Computed values

[r2SCAN] rhombohedral Mg₄Te₃Se (space group R3m): powder d = 6.97 pm/V, largest d with pump and harmonic polarised alike = 9.53 pm/V, Miller ratio = 0.124 pm/V
[r2SCAN] tetragonal Cr₄Fe₃Ni (space group P4̄m2) (remark: doubtful): magnetic moment = 0.51 μB/atom
[PBEsol] hexagonal CsRbLa₂O₄ (space group P6̄m2), (112̄0) face, 9.3 Å film: surface energy = 0.67 J/m2
[r²SCAN+rVV10] SrF₂(111)/Ca₂GeO₄(101) interface: work of separation = 0.814 J/m², shortest distance across = 2.17 Å, interface dipole = 1.42 eV
[HSE06] Li7BiSe2 (space group Ibam): calculated least direct gap = 1.97 eV, calculated band gap with spin-orbit coupling = 1.43 eV
[Boltzmann equation in PET-MAD, on a structure that the potential relaxed and DFT didn't] InGeSe (space group R-3m), temperature: 300, grain: 20: mean lattice thermal conductivity in grains of 20 nm at 300 K by the Boltzmann equation in a learned potential = 2.656 W/(m K)
[r²SCAN+rVV10] Ti(0001)–ZrO₂(110) (polar orthorhombic hafnia type) interface (remark: this method failed its lab check): work of separation = 2.69 J/m², work of adhesion (at most twice the metal's surface energy) = 2.69 J/m², contact angle = 83 degrees
[r²SCAN+rVV10] příbramite (copper antimony diselenide): shear modulus = 24.7 GPa, Young's modulus = 63.5 GPa, Poisson ratio = 0.28, density = 6.06 g/cm³, hydrostatic bulk modulus = 48.9 GPa, universal anisotropy index = 0.20 [experimental value: Young's modulus 53 GPa]
[r2SCAN] monoclinic Y₅ZrN₆ (space group C2/m), (301̄) face: surface energy = 1.21 J/m2
[HSE06] CuAl₀.₇₅Ga₀.₂₅Te₂ (space group I4̄2d), random solid solution: gaps to the conduction edge at other points (zone-boundary point k = (0.5, 0.5, 0)) = 2.03 eV, gaps to the conduction edge at other points (near k = (0.06, 0, 1)) = 2.04 eV
[r2SCAN] monoclinic Ba₂Sr₂CaTi₅O₁₅ (space group Pm): hole mass (along b) = 1.0 m_e, hole mass (at 19° from [10−1]) = 1.2 m_e, hole mass (at 18° from [101]) = 29 m_e
[r2SCAN] rhombohedral BaRh₃ (space group R3̄m): mean Bader charge (Ba) = 1.16 e, mean Bader charge (Rh) = -0.39 e
[HSE06] KLiI2 (space group Cmcm): calculated least direct gap = 4.89 eV, calculated band gap with spin-orbit coupling = 4.63 eV, calculated least direct gap with spin-orbit coupling = 4.63 eV
[r²SCAN+rVV10 with HSE06 band edges] monoclinic boron disulfide (space group P2₁/c), vacant boron site, site 4e at 0.02 0.13 0.25, in the growth that favours it most: formation energy with Fermi level at valence band top (charge +1) = 1.32 eV, formation energy with Fermi level at valence band top (charge 0) = 1.61 eV, formation energy with Fermi level at valence band top (charge -1) = 3.03 eV
[r2SCAN] SrMnRhO6 (space group P312): volume = 13.1 Å³/atom
[r²SCAN+rVV10] cubic Pt₂AuBi₄ (space group Fd3̄m): interband ε2 (0.5 eV) = 30, interband ε2 (0.75 eV) = 39, interband ε2 (1 eV) = 42, interband ε2 (1.25 eV) = 25, interband ε2 (1.5 eV) = 24, interband ε2 (2 eV) = 29
[r2SCAN] Ba4PdCu3 (space group Pmm2): interband ε2 (0.5 eV) = 28, interband ε2 (0.75 eV) = 20, interband ε2 (1 eV) = 21, interband ε2 (1.25 eV) = 19, interband ε2 (1.5 eV) = 18, interband ε2 (2 eV) = 10
[r2SCAN] tetragonal CuGeAs₂ (space group I4̄2d): lowest optical phonon at the zone centre (negative if imaginary) = 77.25 cm⁻¹
[r2SCAN] orthorhombic SrAu₂P₄ (space group Fddd), at 300 K: frequency below which heat is carried (50%) = 76 cm-1, frequency below which heat is carried (90%) = 227 cm-1
[r²SCAN+rVV10] monoclinic Cu₂ZrSe₃ (space group C2/m): density = 6.08 g/cm³, energy above competing phases = -18 meV/atom, cohesive energy = 4.60 eV/atom
[r2SCAN] monoclinic RaReN₃ (space group C2/c): energy above hull = 0.0 meV/atom, cohesive energy = 5.29 eV/atom, density = 7.61 g/cm³, formation energy with spin-orbit coupling = -0.598 eV/atom
[r2SCAN] tetragonal YMn₂Ga₂C (space group P4/mmm), -3% uniaxial strain along [100]: lowest optical phonon at the zone centre (negative if imaginary) = 142.5 cm⁻¹
[r2SCAN] tetragonal AgMg₂InTe₄ (space group I4̄2m): formation energy = -0.71 eV/atom
[PBEsol] trigonal BaFeSbO₆ (space group P312): volume = 14.5 Å³/atom
[r²SCAN+rVV10] monoclinic Bi₂WO₄(TeO₃)₂ (space group C2/c) (remark: without LO-TO splitting): highest zone-center phonon = 892 cm-1
[r²SCAN+U] rhombohedral Bi₂NiGaO₆ (space group R3): elastic constant (C11) = 247 GPa, elastic constant (C12) = 131 GPa, elastic constant (C13) = 70.2 GPa, elastic constant (C33) = 161 GPa, elastic constant (C44) = 58.1 GPa, elastic constant (C14) = 7.0 GPa
[r2SCAN] tetragonal Sr₄As₂O (space group I4/mmm), (001) face: surface ionization energy = 3.19 eV
[PBEsol] trigonal CoNiCu (space group P3m1), at 4 GPa: lattice constant a = 2.448 Å, lattice constant c = 6.061 Å, density = 9.568 g/cm³, mean distance to the nearest neighbour = 2.421 Å, shortest distance from Co to its first shell of neighbours = 2.408 Å, longest distance from Co to its first shell of neighbours = 2.498 Å
[r2SCAN] orthorhombic AgAuZn₅ (space group Imma): states at the Fermi level per eV per atom of its element (Ag 4d) = 0.030, states at the Fermi level per eV per atom of its element (Au 5d) = 0.044, states at the Fermi level per eV per atom of its element (Zn 3d) = 0.004
[RPA@r²SCAN] rhombohedral Ti₂GeC (space group R3m): formation energy = -0.78 eV/atom
[r2SCAN] tetragonal Au₂AgGa (space group P4/mmm): permittivity at 633 nm (ε1) = -14, permittivity at 633 nm (ε2) = 16
[r²SCAN+rVV10] rhombohedral BaSrZnAl (space group R3m): plasma frequency = 2.39 eV, rms Fermi velocity = 3.62 ×10⁵ m/s, resistivity times mean free path = 34.9 ×10⁻¹⁶ Ω m², lowest plasma frequency = 1.58 eV, highest plasma frequency = 2.70 eV, resistivity times mean free path along best axis = 28.3 ×10⁻¹⁶ Ω m²